{"compound": "strontium rhodium hydride (Sr2RhH5)", "space_group": "P4/nmm", "method": "an optimally tuned hybrid with spin-orbit coupling", "computed band gap [eV]": 1.55}
{"compound": "3C-silicon carbide", "system": "pressurized to 8 GPa", "method": "revPBE", "computed band gap [eV]": 1.33, "expt.": "SiC (3C, F-43m) at ambient pressure: band gap = 2.36 eV (298 K)"}
{"compound": "sodium lutetium double tungstate", "space_group": "I-4m2", "method": "HSE", "computed band gap [eV]": 5.59}
{"compound": "B19 MoIr", "method": "vdW-DF", "computed band gap [eV]": 0.00, "expt.": "band gap = 0 eV (a metal, no gap)"}
{"compound": "SiSn", "space_group": "P-6m2", "system": "-1.6% biaxial strain parallel to (0001)", "method": "PBE+D3(BJ)", "computed band gap [eV]": 0.22}
{"compound": "lead tin bromide (Pb2SnBr6)", "space_group": "I4/mmm", "method": "HSE", "computed band gap [eV]": 3.13}
{"compound": "HfMoSi2C4", "space_group": "P3m1", "system": "-3% biaxial strain in the (0001) plane", "method": "RPBE", "computed band gap [eV]": 0.00}
{"compound": "Si2As2O", "space_group": "Cmc21", "method": "PBE0@PBE", "computed band gap [eV]": 2.31}
{"compound": "β-calcium pentafluoroaluminate", "method": "DD-r²SCANH", "computed band gap [eV]": 13.72}
{"compound": "ZrRuAl", "space_group": "Cmcm", "method": "r²SCAN", "computed band gap [eV]": 0.00}
{"compound": "molybdenum(VI) dichloride dioxide", "space_group": "Cc", "method": "r²SCAN+D4", "computed band gap [eV]": 2.38}
{"compound": "barium tin oxide (BaSn3O4)", "system": "isolated sheet", "method": "GGA-PBEsol", "computed band gap [eV]": 1.96}
{"compound": "Al2PAs", "space_group": "R3m", "system": "(11-20) facet, t_film = 7.9 Å", "method": "DFT-LDA", "computed band gap [eV]": 1.24}
{"compound": "ceria (cerium dioxide)", "space_group": "Fm-3m", "system": "+2% biaxial (001) strain at constant perpendicular cell length", "method": "GGA-PBEsol", "computed band gap [eV]": 1.82, "expt.": "unstrained CeO2 (fluorite, Fm-3m): band gap = 3.2 eV (single crystal, UV-visible absorption)"}
{"compound": "thallium calcium fluoride (TlCaF3)", "space_group": "R3c", "method": "HSE", "computed band gap [eV]": 5.72}
{"compound": "TaWSSe3", "space_group": "P3m1", "method": "rev-vdW-DF2", "computed band gap [eV]": 0.00}
{"compound": "scheelite-type rubidium perrhenate", "method": "GGA-PBE", "computed band gap [eV]": 4.32}
{"compound": "Y2ZrO5", "space_group": "P-1", "method": "r²SCAN", "computed band gap [eV]": 4.36}
{"compound": "PbPtF4", "space_group": "I4/mcm", "method": "HSE", "computed band gap [eV]": 3.59}
{"compound": "PtTe2Br6", "space_group": "P-1", "method": "HSE", "computed band gap [eV]": 2.09}
{"compound": "Li2Te", "space_group": "P-43m", "method": "HSE", "computed band gap [eV]": 2.95}
{"compound": "potassium silver selenide (KAg3Se2)", "space_group": "P-3m1", "method": "HSE", "computed band gap [eV]": 2.54, "expt.": "KAg3Se2 (C2/m): band gap = 1.0 eV (powder, UV-vis spectroscopy)"}
{"compound": "silver bismuth copper selenide (AgBi2CuSe4)", "space_group": "Imma", "method": "HSE", "computed band gap [eV]": 0.70}
{"compound": "Li-La-Tl-In compound Li3La3TlIn2", "space_group": "P-62m", "method": "r²SCAN", "computed band gap [eV]": 0.00}